Simulation summary

Within DFT-HSE06, tetragonal magnesium lithium tin telluride (MgLi2SnTe4) (I-4, tetragonal) (at 3 GPa) (remark: without LO-TO splitting) is found to have a top optical phonon of 381 cm-1.
Within DFT-r2SCAN, orthorhombic intermetallic Zr10Ga2Cd3In (Fmm2, orthorhombic) is found to have an energy of formation of -0.28 eV/atom.
delafossite silver indium oxide was studied in DFT-HSE06, where its theoretical least direct gap equals 2.52 eV. Measurements on AgInO2 (R-3m) find a smallest direct gap of 3.0 eV (3-layer polytype, powder, diffuse reflectance).
Within DFT-PBEsol, the (10-11) surface of ZrFe6Ge6 (P6/mmm) (3.8 Å film) (remark: not the ground state) is found to have a mean distance to the nearest neighbour of 2.371 Å, a distance between the film's outermost nuclei of 4.473 Å and a shortest distance between two atoms of 2.309 Å.
cubic ytterbium magnesium nickel hydride (YbMgNiH4) (P213, cubic) was studied in r2SCAN + spin-orbit coupling (remark: The undoped crystal's own electrons and holes change the coefficient by 10 μV/K or more up to 10²⁰ per cm³ at 300 K, up to 10²¹ at 600 K and up to 10²¹ at 900 K, and the second set's often at heavier doping and lower temperature too. Those values, of which some even have their sign reversed, hang on the gap, and on giving electrons and holes the same relaxation time. r2SCAN usually makes a gap too narrow. HSE06 gives these bands a gap of 1.86 eV; The holes are so heavy that they may hop rather than move in bands, which the calculation assumes), where its undoped Seebeck coefficient with scattering by density of states (300 K) equals -626 μV/K, its undoped Seebeck coefficient with scattering by density of states (600 K) equals -318 μV/K and its undoped Seebeck coefficient with scattering by density of states (900 K) equals -223 μV/K.
Within CHGNet 0.3.0 (machine-learned potential), tetragonal Pd8STe (P-4, tetragonal) is found to have a lowest optical phonon at the zone centre (negative if imaginary) of 38.09 cm⁻¹.
rhombohedral strontium aluminum arsenide (SrAl2As2) (R-3m, rhombohedral) was studied in DFT-HSE06, where its electronic permittivity equals 9.55, its refractive index equals 3.09, its birefringence equals 0.075, its reflectance below the gap equals 0.261 and its electronic polarisability equals 21.7 Å³ per formula unit.
Within M06-SX, two-layer pseudowollastonite (calcium metasilicate) is found to have a theoretical smallest direct gap of 6.837 eV.
Within vdW-DF3-opt2, orthorhombic AsBrCdHg (Pmma, orthorhombic) is found to have an energy of formation of -0.31 eV/atom.
Interstitial Cd in MgCdTe2 (Pmn21) was studied in r2SCAN+rVV10 with HSE06 band edges (remark: further charges may be stable), where its unpaired electrons (charge +2) equals 0.00, its unpaired electrons (charge +1) equals 1 and its unpaired electrons (charge 0) equals 0.00.
monoclinic cesium strontium thorium oxide (Cs2SrThO4) (P2/m, monoclinic) was studied in DFT-r2SCAN, where its mean electron mass equals 0.56 m_e.
Within r2SCAN+rVV10, triclinic O13Te5Tm2 (P-1, triclinic) is found to have a mean Bader charge (Tm) of 2.28 e, a mean Bader charge (Te) of 2.41 e and a mean Bader charge (O) of -1.28 e.